ZrTi$_2$Ni (Cmcm) | DFT (r2SCAN) | bulk modulus K 126 GPa
amorphous HfYSiO$_x$ (Hf:Y:Si = 52:27:21) | r2SCAN+rVV10 (remark: a learned potential made the glass) | density ρ 7.003 g cm⁻³ | elastic modulus 120.033 GPa | average cation coordination 6.019 | average bond distance 2.106 Å | formation energy E$_f$ -3.615 eV per atom
AgMnBrCl$_6$ (C2) | r2SCAN+U+rVV10 | V$_{zz}$(Ag) -5.88 ×10²¹ V/m² | asymmetry parameter of the electric field gradient at Ag 0.12 | V$_{zz}$(Mn) 4.59 ×10²¹ V/m² | asymmetry parameter of the electric field gradient at Mn 0.02 | abs(C$_Q$) for Mn 36.6 MHz | highest Mn NQR frequency 11.0 MHz
Cs3Hg2MnCl9 (R-3m) | r2SCAN+U+rVV10 | distance to the convex hull 13 meV per atom | density ρ 4.42 g cm⁻³ | energy of formation including the spin-orbit interaction -1.601 eV per atom
RbLi2TaSe4 (Ama2) | r2SCAN+rVV10 | hole eff. mass (b direction) 1.1 m_e | a-axis hole mass m$_h$,a 1.1 m_e | hole effective mass along [001] 1.7 m_e
Zr$_3$Co$_8$Cu (R3m) | the RPA on the volume (on r2SCAN's orbitals) | RPA equilibrium volume 13.50 A^3/atom
RbSmGeSe$_4$ (P2$_1$2$_1$2$_1$) | r2SCAN+rVV10 | cell volume per atom 29.8 A^3/atom; vs experimental value: volume 29.92 Å³/atom (298 K, diffraction)
β-bismuth triborate | DFT (r2SCAN) | effective electron mass at 2° to the a direction 3.9 m_e | effective mass of electrons along the crystallographic b axis 5.2 m_e | effective electron mass at 2° to the ab-plane normal 29 m_e
Ti$_3$TaGa$_2$N$_2$ (P3m1) | DFT (r2SCAN) | density ρ 7.80 g cm⁻³ | ΔE vs. competing phases 59 meV per atom | atomisation energy per atom 5.84 eV per atom | DOS(E$_F$) 0.45 per eV per atom
NbW$_2$MoS$_8$ (Pmm2) | r2SCAN+rVV10 | partial DOS of Nb 4d states at E$_F$ per eV and Nb atom 0.86 | partial DOS of W 5d states at E$_F$ per eV and W atom 0.40 | partial DOS of Mo 4d states at E$_F$ per eV and Mo atom 0.096 | partial DOS of S 3p states at E$_F$ per eV and S atom 0.082
La$_2$ScNi$_3$Ge$_4$ (P$\bar{4}$m2) | DFT (r2SCAN) | plasma frequency ω$_p$ 3.30 eV | RMS Fermi velocity 3.93 ×10⁵ m/s | product of electrical resistivity ρ and carrier mean free path λ 18.7 ×10⁻¹⁶ Ω m² | lowest free-carrier plasma energy 1.50 eV | maximum plasma frequency 3.90 eV | resistivity scaling figure of merit ρλ for the best axis 13.6 ×10⁻¹⁶ Ω m²
η-MgZn$_2$ (P6$_3$/mmc) | DFT (r2SCAN) | abs. cross section per particle volume (small sphere in water, 400–700 nm) 6.3 μm²/μm³ | abs. cross section per particle volume (small sphere in water, 700–1350 nm) 2.1 μm²/μm³
Sc$_5$ZrAu$_4$ (P4/mmm) | DFT (r2SCAN) | (ρλ)_max (worst transport axis) 30.0 ×10⁻¹⁶ Ω m²
SnGeS$_2$Se$_2$ (Cm), -1% (100) biaxial strain | HSE06+D3 | calculated E$_{gap}$ 1.10 eV
Ga$_3$PSb$_2$ (P3m1) | DFT (PBEsol) | minimum optical phonon frequency ω$_{min}$ at the Γ point (imaginary modes negative) 30.57 cm-1
Hf$_6$GaBi$_2$ (P$\bar{6}$2m) | DFT (r2SCAN) | Tc with μ* = 0.10 0.00 K | Tc with μ* = 0.16 0.00 K